Computed values

* CdS (space group R3m): r²SCAN+rVV10 and r²SCAN (remark: signs depend on the cell's orientation) d15 -15.5 pC/N, d22 1.1 pC/N, d31 -5.4 pC/N, d33 10.4 pC/N
* Ba₂Ag₂AsP (space group P-6m2), T/K = 600: r²SCAN+rVV10 phononic part of the thermal conductivity 1.5 W/(m K), lattice thermal conductivity without isotope scattering 1.5 W/(m K), κ_L at 100 nm grain size 1.2 W/(m K), thermal diffusivity of the lattice 0.95 mm²/s, constant-volume volumetric heat capacity ρc_v 1.55 MJ/(m³ K), heat-capacity-weighted anharmonic linewidth-to-frequency ratio in percent 3.7
* PrCrO₃ (space group Pnma): r²SCAN+U Pr root mean square displacement (1D RMSD) at 298 K 0.066 Å, Cr root mean square displacement (1D RMSD) at 298 K 0.053 Å, O root mean square displacement (1D RMSD) at 298 K 0.075 Å
* Li₂S₂O₆·2H₂O (space group Pnma): r²SCAN+rVV10 distance to the convex hull 29 meV/atom, cohesive energy E_c 4.12 eV/atom, density ρ 2.32 g/cm³; vs lab value: Li2S2O6(H2O)2 (phase not stated): density 2.158 g/cm³
* AuCu₃ (space group P4/nmm): WC average DOS within approximately ±0.2 eV of the Fermi level 0.309 states/eV per atom
* La12Cu10O31 (space group C2): r2SCAN formation enthalpy -2.4 eV/atom
* Ga₇Al (space group Fm-3m): r2SCAN interband part of Im ε(ω) at a photon energy of 3 eV 3.7, interband part of Im ε(ω) at a photon energy of 5 eV 0.75
* InWO₄ (space group P2₁/c): r²SCAN+U root-mean-square displacement of oxygen atoms along a at 298 K 0.078 Å, r.m.s. amplitude of vibration of oxygen parallel to the b axis at 298 K 0.081 Å, root-mean-square displacement of oxygen along the c axis at 298 K 0.076 Å
* Zr3B4 (space group Immm): r2SCAN V/N 12 Å3/atom
* reidite (ZrSiO₄) (space group I4₁/a): PBEsol lowest zone-centre optic mode frequency (negative when imaginary) 196.8 cm⁻¹, average high-frequency dielectric constant 4.599, zero-frequency electronic refractive index (directional average) 2.144, birefringence (n_e − n_o) -0.013; vs lab value: ZrSiO4 (phase not stated): electronic permittivity 3.8 (refractive index squared); ZrSiO4 (zircon, I41/amd): refractive index 1.93 (at 589 nm, single value listed), size of the birefringence 0.059 (at 589 nm, high type)
* SiPN3 (space group P21): r2SCAN high-frequency edge of the phonon DOS 1484 cm⁻¹, highest Γ-point LO phonon wavenumber 1484 cm⁻¹, average phonon frequency 633 cm⁻¹, Debye characteristic temperature from the first moment of the phonon spectrum 1215 K, maximum phonon gap 206 cm⁻¹, zero-point energy (ZPE) 117.8 meV/atom
* SrCuScSe2S (space group Cmcm): r2SCAN specific heat at constant volume at 298 K 0.367 J/g·K
* Mn₄FeGa₃ (space group P-31m): r2SCAN (remark: the magnetic order is undecided) site magnetic moment (max.) 3.62 Bohr magnetons, saturation magnetisation μ_0M_s 1.63 T, absolute value of the spin polarization at E_F 53 %, energetic preference for ferromagnetism over the lowest-lying alternative ordering 1 meV per magnetic atom
* Ba₃SeS₂ (space group Immm), T/K = 600: r²SCAN+rVV10 a-axis lattice thermal conductivity 2.5 W/(m K), LTC along the b-axis 2.6 W/(m K), κ_L along c 2.5 W/(m K)
* SrNi₄B (space group P6/mmm): r2SCAN real permittivity ε′ at 633 nm -2.9, imaginary part of the dielectric function at 633 nm 19
* claudetite (As₂O₃) (space group P2₁/c), hole carriers: r²SCAN with spin–orbit coupling thermoelectric power (TEP) at 900 K with doping of 1e+18 per cubic centimetre 815 uV/K, thermoelectric power (TEP) at 900 K with doping of 1e+19 per cubic centimetre 617 uV/K, thermoelectric power (TEP) at 900 K with doping of 1e+20 per cubic centimetre 419 uV/K, thermoelectric power (TEP) at 900 K with doping of 1e+21 per cubic centimetre 225 uV/K
* Pb₅Ge₃O₁₁ (space group P3): HSEsol elastic stiffness constant C33 83.2 GPa, elastic stiffness constant C44 20.5 GPa, elastic stiffness constant C66 21.8 GPa; vs lab value: C33 93 GPa (298 K, ultrasonic pulse superposition), C44 22.3 GPa (298 K, ultrasonic), C66 21.3 GPa (298 K, ultrasonic pulse superposition)
* α-cristobalite GeO₂: r2SCAN harmonic average of the effective mass of holes over crystal directions 2.637 m_e
* VGe2 (space group P6222), +2% biaxial strain in the (0001) plane: MACE-MPA-0 (machine-learned potential) V/N 15 Å3/atom
* scheelite-type YVO₄ (space group I4₁/a), electrons as charge carriers: HSE06 with spin–orbit coupling max. power factor/τ (T = 300 K) 19 ×10¹⁰ W/(m K² s), max. power factor/τ (T = 600 K) 32 ×10¹⁰ W/(m K² s), max. power factor/τ (T = 900 K) 34 ×10¹⁰ W/(m K² s)
* BaDy₂MnO₅ (space group Pnma), T/K = 300: r²SCAN+U cubic anharmonic force as a percentage of the harmonic force at classical thermal displacements 14, % of heat-carrying phonon scattering from 4ph processes 8, 100 × κ_C/(κ_P + κ_C) 15
* CuClI (space group P-1), uniaxial strain ∥ [100]: +0.75%: r²SCAN+D3(BJ) length of lattice vector a 4.130 Å, unit-cell parameter b 6.435 Å, unit-cell edge length c 6.699 Å, density ρ 4.841 g/cm³, average distance from each atom to its closest neighbor 2.371 Å, shortest center-to-vertex distance in the Cl coordination polyhedron 2.279 Å
* Mg₃Ni (space group P4₂/mnm), (100) face, nonmagnetic calculation: r2SCAN work function Φ 3.7 eV
* RbCeMnS₃ (space group Cmcm): r²SCAN+rVV10 absolute value of the nuclear quadrupole coupling constant of manganese 31.7 MHz, highest-frequency Mn NQR line 9.27 MHz
* TaVN (space group P-3m1): r2SCAN average DOS within approximately ±0.2 eV of the Fermi level 0.587 states/eV per atom, isotropically averaged Drude plasma energy 4.371 eV, in-plane Drude plasma frequency 4.426 eV, Drude plasma frequency for light polarized along c 4.259 eV, ρ × λ (directional average) 11.88 10⁻¹⁶ Ω m², ρλ figure of merit for basal-plane transport 11.35 10⁻¹⁶ Ω m²
* AuRhS₂ (space group R-3m), electrons as charge carriers: r²SCAN with spin–orbit coupling (remark: The undoped crystal's own electrons and holes change the coefficient by 10 μV/K or more up to 10¹⁹ per cm³ at 900 K, and the second set's often at heavier doping and lower temperature too. Those values hang on the gap, and on giving electrons and holes the same relaxation time. r2SCAN usually makes a gap too narrow. HSE06 gives these bands a gap of 1.53 eV) thermoelectric power (TEP) at 900 K with doping of 1e+18 per cubic centimetre -398 uV/K, thermoelectric power (TEP) at 900 K with doping of 1e+19 per cubic centimetre -468 uV/K, thermoelectric power (TEP) at 900 K with doping of 1e+20 per cubic centimetre -288 uV/K, thermoelectric power (TEP) at 900 K with doping of 1e+21 per cubic centimetre -124 uV/K
* Rb₂NbSe₃ (space group P-1): r²SCAN+rVV10 shifted to the HSE06 gap calculated excess of the optical onset over the energy gap 0.15 eV, direct optical absorption onset E_onset at 10 μm⁻¹ 3.14 eV, 589 nm absorption coefficient due to k-conserving transitions 3.1 per μm, ideal solar cell efficiency for a 0.5 μm thick absorber with direct absorption only 18.6 %
* Sr₃WO₆ (space group P2₁/c), temperature: 300: Boltzmann equation in r²SCAN+U average κ_lat (r2SCAN+U, 300 K) 1.45 W/(m K), lowest directional κ_L at 300 K (r2SCAN+U, phonon BTE) 1.31 W/(m K), lattice thermal conductivity anisotropy κ_max/κ_min at 300 K (r2SCAN+U, BTE) 1.20, mean relative phonon linewidth at 300 K (r2SCAN+U) 4.2 %, relative contribution of phonon coherences to the lattice thermal conductivity at 300 K (BTE, r2SCAN+U) 37.33 %
* TiRhBi (space group F-43m): r²SCAN with spin–orbit coupling (remark: The undoped crystal's own electrons and holes change the coefficient by 10 μV/K or more up to 10¹⁹ per cm³ at 900 K, and the second set's often at heavier doping and lower temperature too. Those values hang on the gap, and on giving electrons and holes the same relaxation time) S_undoped(600 K) 268 uV/K, S_undoped(900 K) 240 uV/K
* Ba4GeAs4 (space group P-43n): r²SCAN+rVV10 shifted to the HSE06 gap long-wavelength limit of the optical refractive index n_∞ 2.96, clamped-ion dielectric permittivity ε(∞) 8.74, index of refraction n for 589 nm light 3.63, direct optical absorption onset E_onset at 1 μm⁻¹ 1.51 eV, calculated excess of the optical onset over the energy gap 0.04 eV, direct optical absorption onset E_onset at 10 μm⁻¹ 1.84 eV
* Rh₅In₃ (space group Cmmm): r2SCAN minimum rhodium–indium bond distance d_min 2.68 Å, NN Rh–Rh separation 2.75 Å
* AlB3AsSb3 (space group Pmm2): HISS+SOC calculated E_g^dir 1.265 eV